Computed values

With r²SCAN, we obtain for GaTa(PO$_4$)$_2$(SO$_4$) (#9) (remark: has imaginary modes) an electronic part of the relative permittivity (ε$_{el}$) of 2.89, a refractive index of 1.70, a birefringence δ of 0.037, a below-gap reflectance of 0.067, an electronic polarizability volume of 21.2 Å³ per formula unit and a highest polar longitudinal optical phonon frequency of 1350 cm⁻¹.

Calculations on RbEuO$_2$ (#166) with PBEsol+U yield an electronic part of the relative permittivity (ε$_{el}$) of 3.92, an ε$_0$ − ε$_∞$ of 12.7, a refractive index of 1.98, a birefringence δ of 0.156, a below-gap reflectance of 0.108 and an electronic polarizability volume of 8.28 Å³ per formula unit.

With r²SCAN, we obtain for Mg$_2$ZnP$_2$ (#156) an electronic part of the relative permittivity (ε$_{el}$) of 9.30, an ε$_0$ − ε$_∞$ of 14.4, a refractive index of 3.05, a birefringence δ of 0.073, a below-gap reflectance of 0.256 and an electronic polarizability volume of 16.0 Å³ per formula unit.

With r²SCAN+U and HSE06, we obtain for Bi$_2$NiPtO$_6$ (#146) an electronic part of the relative permittivity (ε$_{el}$) of 6.58, an ε$_0$ − ε$_∞$ of 26.5, a refractive index of 2.57, a birefringence δ of 0.073, a below-gap reflectance of 0.193 and an electronic polarizability volume of 19.5 Å³ per formula unit.

With HSE06, we obtain for BaSb$_2$S$_4$ (#14) an electronic part of the relative permittivity (ε$_{el}$) of 7.37, a refractive index of 2.72, a birefringence δ of 0.380, a below-gap reflectance of 0.213 and an electronic polarizability volume of 30.1 Å³ per formula unit.

Calculations on cubic NaSbO$_3$ (#227) with r²SCAN yield an electronic part of the relative permittivity (ε$_{el}$) of 3.19, an ε$_0$ − ε$_∞$ of 6.79, a refractive index of 1.79, a birefringence δ of 0.000, a below-gap reflectance of 0.079 and an electronic polarizability volume of 6.80 Å³ per formula unit. Experimentally, NaSbO3 (R-3) has a refractive index of 1.75 (powder, commercial grade, about 95% pure) and a size of the birefringence of 0.21 (at 589 nm, optically negative, rotary compensator).

Calculations on La$_2$W$_3$O$_{12}$ (#15) with r²SCAN yield an electronic part of the relative permittivity (ε$_{el}$) of 3.73, an ε$_0$ − ε$_∞$ of 7.24, a refractive index of 1.93, a birefringence δ of 0.048, a below-gap reflectance of 0.101 and an electronic polarizability volume of 29.4 Å³ per formula unit.

With r²SCAN, we obtain for Cu$_3$TaSe$_3$S (#160) an electronic part of the relative permittivity (ε$_{el}$) of 6.40, an ε$_0$ − ε$_∞$ of 0.27, a refractive index of 2.53, a birefringence δ of 0.020, a below-gap reflectance of 0.188 and an electronic polarizability volume of 27.3 Å³ per formula unit.

Calculations on Zn$_2$ScSbO$_6$ (#146) with r²SCAN yield an electronic part of the relative permittivity (ε$_{el}$) of 4.22, an ε$_0$ − ε$_∞$ of 14.3, a refractive index of 2.06, a birefringence δ of 0.032, a below-gap reflectance of 0.119 and an electronic polarizability volume of 13.7 Å³ per formula unit.

Calculations on SrC$_2$O$_4$·H$_2$O (#2) with r²SCAN (remark: has imaginary modes) yield an electronic part of the relative permittivity (ε$_{el}$) of 2.37, a refractive index of 1.54, a birefringence δ of 0.159, a below-gap reflectance of 0.045, an electronic polarizability volume of 9.19 Å³ per formula unit and a highest polar longitudinal optical phonon frequency of 3807 cm⁻¹.

With HSE06, we obtain for CsAgBr2 (Cmcm) an electronic part of the relative permittivity (ε$_{el}$) of 3.38, a refractive index of 1.84, a birefringence δ of 0.032, a below-gap reflectance of 0.087 and an electronic polarizability volume of 13.9 Å³ per formula unit.

With HSE06, we obtain for CuZrF$_6$·4H$_2$O (#14) an electronic part of the relative permittivity (ε$_{el}$) of 2.17, a refractive index of 1.47, a birefringence δ of 0.045, a below-gap reflectance of 0.037 and an electronic polarizability volume of 13.1 Å³ per formula unit.

Calculations on LaAgTe2 (P21/c) with HSE06 yield an electronic part of the relative permittivity (ε$_{el}$) of 9.95, a refractive index of 3.15, a birefringence δ of 0.160, a below-gap reflectance of 0.269 and an electronic polarizability volume of 21.3 Å³ per formula unit.

With HSE06, we obtain for Li$_2$PbO$_3$ (#15) an electronic part of the relative permittivity (ε$_{el}$) of 4.05, a refractive index of 2.01, a birefringence δ of 0.195, a below-gap reflectance of 0.113 and an electronic polarizability volume of 7.82 Å³ per formula unit.

With r²SCAN and r²SCAN+rVV10, we obtain for PdTeO$_3$ (#11) an electronic part of the relative permittivity (ε$_{el}$) of 5.87, an ε$_0$ − ε$_∞$ of 3.68, a refractive index of 2.42, a birefringence δ of 0.167, a below-gap reflectance of 0.173 and an electronic polarizability volume of 11.2 Å³ per formula unit.

With r²SCAN, we obtain for AgAlSi$_3$O$_8$ (#2) an electronic part of the relative permittivity (ε$_{el}$) of 2.61, an ε$_0$ − ε$_∞$ of 3.56, a refractive index of 1.62, a birefringence δ of 0.024, a below-gap reflectance of 0.055 and an electronic polarizability volume of 14.2 Å³ per formula unit.